DFT results

r²SCAN run on monoclinic Sm2Te4O11 (C2/c, no. 15) finished: valence-band separation E_v1 − E_v2 = 0.15 eV
r²SCAN run on orthorhombic Zr3NiIr2GaAl2 (Amm2, no. 38) (remark: metallic, and in good metals electrons carry most of the heat) finished: bulk/shear modulus ratio = 2.46, longitudinal elastic wave velocity (v_l) = 5.29 km s⁻¹, v_t = 2.71 km s⁻¹, average speed of sound = 3.04 km s⁻¹, Debye temperature T_D = 354 K, κ_ph,min = 0.91 W/m·K
r²SCAN+rVV10 with HSE06 band edges run on interface between Pb(111) and SnO2-terminated BaSnO3(001) finished: electron Schottky barrier = 0.0542 eV
r²SCAN run on rhombohedral Cs3K2AuSb2 (R-3m, no. 166) finished: calculated VBM–CBM gap = 1.5 eV
r²SCAN run on Y2IrPdIn4 (Amm2) finished: elastic constant C44 = 29.6 GPa, elastic constant C55 = 50.5 GPa, elastic constant C66 = 75.4 GPa
HSE run on CaZrO3 (R-3c), (10-11) surface, ending in O over Zr, from the bulk band edges finished: surface ionization energy = 7.6 eV
RPBE run on alpha-zirconium (0001) (P63/mmc, no. 194), slab: large finished: RPBE-calculated hydrogen adsorption energy ΔE_H* = -0.966 eV
r²SCAN run on CoNi5Al6 (Cmmm) finished: ⟨V_Bader⟩(Co) = 18.1 Å³, ⟨V_Bader⟩(Ni) = 17.7 Å³, ⟨V_Bader⟩(Al) = 5.7 Å³
r²SCAN run on orthorhombic YPtSn2 (Cmcm, no. 63) finished: ω_p = 4.18 eV, rms band velocity at the Fermi level = 7.26 ×10⁵ m/s, figure of merit ρ_0λ = 21.5 ×10⁻¹⁶ Ω m², minimum plasma energy ħω_p = 2.68 eV, highest plasma frequency ω_p in any direction = 4.78 eV, ρ_0λ along the best axis = 16.6 ×10⁻¹⁶ Ω m²
r²SCAN run on orthorhombic CdZnMnTe3 (Imm2, no. 44) finished: D_calc = 5.39 g cm⁻³, energy relative to competing phases = 9 meV per atom, atomization energy per atom = 2.66 eV per atom
r²SCAN run on rhombohedral Sr3Au2Al7 (R-3m, no. 166) finished: unscreened Drude plasma frequency ħω_p = 4.55 eV, minimum unscreened plasma energy over polarizations = 3.79 eV, lowest plasmon energy = 12.41 eV, localized surface plasmon resonance quality factor −ε_1/ε_2 at 633 nm = 0.43, fraction of incident sunlight absorbed by an opaque specimen = 35 %, fraction of daylight transmitted by a 10-nm-thick film = 25 %
r²SCAN run on tetragonal In5Ga2 (P4/mbm, no. 127) finished: formation energy = 0.1 eV per atom
r²SCAN run on orthorhombic YCu2ZnGa (Imm2, no. 44) finished: elastic constant C44 = 42.8 GPa, elastic constant C55 = 39.5 GPa, elastic constant C66 = 33.4 GPa
PBEsol with the coupling to phonons run on Sc3Ni4As4 (Immm) finished: linear specific heat coefficient = 10.56 mJ/(mol K²)
r²SCAN with HSE06 band edges run on Ru2Si/Si(100), with Al segregated at the interface (remark: this method failed its lab check) finished: electron Schottky barrier = 0.69 eV, hole Schottky barrier = 0.43 eV
HSE run on Cu2Se3 (Fdd2) finished: magnetic moment per atom = 0.0 μB per atom
r²SCAN run on monoclinic Cu2HgSiTeS3 (Cm, no. 8) finished: D_calc = 5.66 g cm⁻³, energy relative to competing phases = 91 meV per atom, atomization energy per atom = 3.38 eV per atom
r²SCAN run on gamma2-Mn5Al8 (R3m), (11-20) surface finished: work function = 4.3 eV
GGA-PBEsol run on L12 Fe3Ga, uniaxial [111] strain of +1.5% finished: V/N = 12 A^3/atom [expt.: unstrained Fe3Ga (Pm-3m): volume 12.67 Å³/atom (diffraction)]
r²SCAN run on cubic MgZrCoIr (F-43m, no. 216) finished: closest Mg–Co contact distance = 2.74 Å, closest Mg–Ir contact distance = 2.74 Å, closest Zr–Co contact distance = 2.74 Å
r²SCAN+rVV10 run on orthorhombic Sr3Al2As4 (Pnnm, no. 58) finished: bulk modulus B = 48 GPa
r²SCAN run on full-Heusler Fe2VSn finished: lightness (L*) = 79, CIELAB red-green coordinate a* = -2, CIELAB yellow-blue coordinate b* = 0.00, C* (CIELAB color) = 2
r²SCAN+rVV10 with HSE06 band edges run on monoclinic BiScS3 (P21/m, no. 11), substitutional Sm on the Bi site (Sm_Bi), in the growth environment that most promotes this defect finished: formation energy (charge +3, Fermi level at VBM) = 0.80 eV, formation energy (charge +2, Fermi level at VBM) = 0.58 eV, formation energy (charge 0, Fermi level at VBM) = 0.31 eV
r²SCAN+rVV10 run on Al(SO4)(OH)·3H2O (P-1) finished: formation energy = -1.5 eV per atom
r²SCAN+rVV10 run on orthorhombic Na2(NH3)3BC3N3 (Cmc21, no. 36) finished: H 1s orbital occupancy per atom = 0.5, occupied H 1s band center relative to the valence band maximum = -8.08 eV
r²SCAN run on orthorhombic Mg6Ag2Ga (Immm, no. 71) finished: real part of the dielectric constant at a wavelength of 633 nm = -28, Im(ε) at 633 nm = 18
HISS+SOC run on monoclinic Ta2RuPt (0 0 1) (C2/m, no. 12), film 4.8 angstroms in thickness finished: calculated VBM–CBM gap = 0.0 eV
r²SCAN run on hexagonal SrAlGe (P-6m2, no. 187) finished: reflectance at 450 nm = 40 %, reflectance at 550 nm = 40 %, reflectance at 633 nm = 31 %, reflectance at 650 nm = 29 %
r²SCAN run on rhombohedral Na3Pu3TaS8 (R-3m, no. 166) finished: magnetisation μ_0M = 0.51 T, spin polarization at E_F = 100 %
PBEsol+SOC run on Li2NbVS4 (P-6m2) finished: calculated VBM–CBM gap = 0.3 eV
GGA-PBEsol run on monoclinic Ag2ScGaSe2Te2 (C2, no. 5) finished: formation energy = -0.5 eV per atom
r²SCAN run on Nb2OTe4Cl10 (P-1) finished: band gap E_g neglecting spin-orbit coupling (r2SCAN) = 1.10 eV